Calculated properties

## ScNbN2O (Cmmm), +2% [010] uniaxial strain
HSEsol results
calculated minimum vertical band gap: 2.732 eV

## antifluorite Rb2S, +2.4% isotropic strain within the (110) plane
rSCAN results
calculated minimum vertical band gap: 2.674 eV

## B2NAs (P-4m2), pressure: 9 GPa
GFN1-xTB (tight binding) results
calculated minimum vertical band gap: 2.306 eV

## Na2HCl (R-3m), -2.4% biaxial strain in the (0001) plane
PBE0@PBE results
calculated minimum vertical band gap: 6.060 eV

## TaNbO5 (P21/m), -1.2% uniaxial strain along [010]
PBE0@PBE results
calculated minimum vertical band gap: 4.719 eV

## zinc oxide (ZnO)
GLLB-SC results
calculated minimum vertical band gap: 2.322 eV
measured: band gap 3.4 eV

## potassium gold phosphide (K2AuP) (Cmcm), using the K2AgP cell parameters
PBEsol0 results
calculated minimum vertical band gap: 2.003 eV

## InAlPAs (Pmm2)
GW (G0W0@PBEsol) results
calculated minimum vertical band gap: 1.718 eV

## zinc-blende ZnS (F-43m), (110) surface, 11.6 Å film
DFT-LDA results
calculated minimum vertical band gap: 2.211 eV
measured: bulk ZnS (β, F-43m): band gap 3.54 eV (300 K)

## α-LiAlO2 (R-3m), +2.25% shear strain between [0001] and [1-100]
DFT (PBEsol) results
calculated minimum vertical band gap: 6.431 eV

## BeZn2S2Se (P3m1), (0001)-plane biaxial strain: +3%, cell clamped out of plane
HSE06@PBE results
calculated minimum vertical band gap: 2.955 eV

## HgBrI (P-4m2)
PBE+D3(BJ) results
calculated minimum vertical band gap: 0.858 eV
measured: HgBrI (alloy, Cmc21): band gap 2.7 eV (approximate absorption edge from UV-vis diffuse reflectance)

## LaSc2S4I (P4/mmm)
HSE06 hybrid DFT results
calculated minimum vertical band gap: 1.522 eV

## cubic spinel CdIn2O4
PBE0@PBE results
calculated minimum vertical band gap: 3.106 eV

## hexagonal Li3P (P63/mmc)
DFT-LDA results
calculated minimum vertical band gap: 2.052 eV

## M'-YTaO4
HSE03 results
calculated minimum vertical band gap: 5.775 eV
measured: YTaO4 (C2/c): optical gap 5.0 eV (single crystal, absorption edge from Tauc plots of polarized transmittance)

## CdZnSeTe (R3m), (11-20) surface, 8.8 Å film
HSE06@PBE results
calculated minimum vertical band gap: 2.193 eV

## gallium phosphide (GaP), -1.5% isotropic strain within the (001) plane
PBE0@PBE results
calculated minimum vertical band gap: 3.592 eV
measured: unstrained GaP (F-43m): smallest direct gap 2.74 eV (gap at the Γ point)

## magnesium beryllium nitride (MgBe2N2) (P-3m1), pressure: 4.5 GPa
GW (G0W0@PBEsol) results
calculated minimum vertical band gap: 7.107 eV

## rutile-type SiO2
DFT-LDA results
calculated minimum vertical band gap: 5.689 eV
measured: optical gap 8.75 eV (single crystal, 290 K, optical absorption threshold)

## gallium aluminum nitride (GaAl3N4) (Pm)
HSE06@PBE results
calculated minimum vertical band gap: 4.710 eV
measured: Al0.75Ga0.25N (alloy, wurtzite, P63mc): band gap 5.25 eV (film, 300 K, deep-UV photoluminescence)

## AlGaN2 (P3m1), (11-20) surface, 6.3 Å film
PBE0@PBE results
calculated minimum vertical band gap: 4.257 eV

## tin silicide (SnSi3) (P3m1), -0.8% isotropic strain within the (0001) plane
r2SCAN meta-GGA results
remark: doubtful: the gap is so narrow that the bands may be crossed or inverted
calculated minimum vertical band gap: 0.472 eV

## cesium selenide (Cs2Se) (P63/mmc), pressure: 1 GPa
HSE06@PBE results
calculated minimum vertical band gap: 2.970 eV